Calculated properties

Within DFT-HSE06, tetragonal MgIr2Ga (P4/mmm) is found to have a DOS within ~0.2 eV of EF of 0.206 states/eV per atom and an average electron speed at the Fermi level of 11.25 10⁵ m/s.

Within DFT-PBEsol, rhombohedral Cd3ZnS2Te2 (R3m) (remark: doubtful: the gap is so narrow that the bands may be crossed or inverted) is found to have a calculated lowest direct band-gap energy E_dir of 0.058 eV.

A Fe_Zn center in tetragonal Zn3P2S8 (P-4n2) (Wyckoff site 4h, x = 0, y = 0.5, z = 0.02) was studied in r²SCAN with HSE06 band edges (remark: further charges may be stable), where its unpaired-electron count n_unp at a net charge of +1 equals 5, its unpaired-electron count n_unp at a net charge of 0 equals 4, its unpaired-electron count n_unp at a net charge of -1 equals 3 and its unpaired-electron count n_unp at a net charge of -3 equals 5.

Within DFT-r2SCAN, orthorhombic Hf5In (Cmmm) is found to have a B0 of 106 GPa.

Within AM05, cubic niobium (Im-3m) is found to have a G_iso of 31.2 GPa, a Young's modulus of a randomly oriented polycrystal of 88.6 GPa, an effective isotropic Poisson ratio of 0.419, a c11 of 265 GPa, a c12 of 141 GPa and a c13 of 141 GPa. As measured, it has a shear modulus of 37.5 GPa (bcc, polycrystal, 298 K, commercial purity), a Young's modulus of 100 GPa (bcc, 293 K), a Poisson's ratio of 0.38 (bcc, 293 K), a C11 of 247 GPa (bcc) and a C12 of 133 GPa (bcc).

CdSe0.9375Te0.0625/Hg0.3125Zn0.6875Se0.1875Te0.8125 on GaSb(001) was studied in HSE06 + SOC, where its CBO (Hg0.3125Zn0.6875Se0.1875Te0.8125 − CdSe0.9375Te0.0625) equals 0.437 eV, its VBO (CdSe0.9375Te0.0625 − Hg0.3125Zn0.6875Se0.1875Te0.8125) equals -0.721 eV, its calculated band gap of CdSe0.9375Te0.0625 equals 1.297 eV and its calculated band gap of Hg0.3125Zn0.6875Se0.1875Te0.8125 equals 1.013 eV.

Hole-type charge carriers in triclinic C6H10N3O6PZn (P-1) was studied in HSE06 + SOC (remark: The holes are so heavy that they may hop rather than move in bands, which the calculation assumes), where its maximum power factor per unit relaxation time (PF/τ) at room temperature equals 2.1 ×10¹⁰ W/(m K² s), its maximum power factor per unit relaxation time (PF/τ) at 600 K equals 1.6 ×10¹⁰ W/(m K² s) and its maximum power factor per unit relaxation time (PF/τ) at 900 K equals 1.3 ×10¹⁰ W/(m K² s).

monoclinic PuO2(OH)2 (C2/m) was studied in DFT-HSE06, where its calculated band-gap energy equals 3.1 eV.

Within r²SCAN+U+rVV10 shifted to the HSE06 gap, monoclinic Cs5FeO4 (P2_1/c) is found to have a zero-frequency electronic refractive index of 1.89, a clamped-ion dielectric permittivity ε(∞) of 3.55, a real part of the complex refractive index at 589 nm of 1.95, a long-wavelength Δn of 0.048, a birefringence at 589 nm of 0.063 and an Abbe no. of 18.

Within r²SCAN shifted to the HSE06 gap + SOC, AcTeF (P63/mmc) is found to have a no(589 nm) of 2.59 and an index of refraction along c at a wavelength of 589 nm of 2.80.

Within DFT-PBEsol, hexagonal Zr3AgAl3Si2 (P-62m) is found to have a frequency of the lowest Γ-point optical mode (negative values denote imaginary frequencies) of 84.43 1/cm.

Within DFT-r2SCAN, orthorhombic Gd3Pt (Pnma) is found to have an average Bader charge of Gd of 0.83 e and an average Bader charge of Pt of -2.49 e.

Within DFT-r2SCAN, orthorhombic Ag4Au8In (Pmm2) is found to have an optical absorption per unit volume of a small spherical particle in water between 400 and 700 nm of 31 μm²/μm³ and an optical absorption per unit volume of a small spherical particle in water between 700 and 1350 nm of 1.7 μm²/μm³.

open-framework silicon (Si24) (uniaxial [001] strain of -0.8%) was studied in GFN1-xTB (tight binding), where its calculated lowest direct band-gap energy E_dir equals 0.531 eV. Experimentally, unstrained Si (Cmcm) has a smallest direct gap of 1.51 eV (single crystal, optical absorption).

Within r²SCAN+rVV10, a tetragonal AgInS2(101)/tetragonal ZnSnP2(101) stack, coincidence cell 2 (remark: this method missed its lab check) is found to have a VBO (AgInS2 − ZnSnP2) of -0.13 eV and a CBO (AgInS2 − ZnSnP2) of -0.62 eV.

Within HSE06 + SOC, orthorhombic Sr2C3 (Fdd2) is found to have an intrinsic a-axis conductivity per unit relaxation time (σa/τ) at T = 900 K of 0.00025 ×10¹⁸ per Ω m s, an undoped electrical conductivity over relaxation time along the b axis at 900 K of 0.00017 ×10¹⁸ per Ω m s and a σc/τ (undoped, 900 K) of 0.00058 ×10¹⁸ per Ω m s.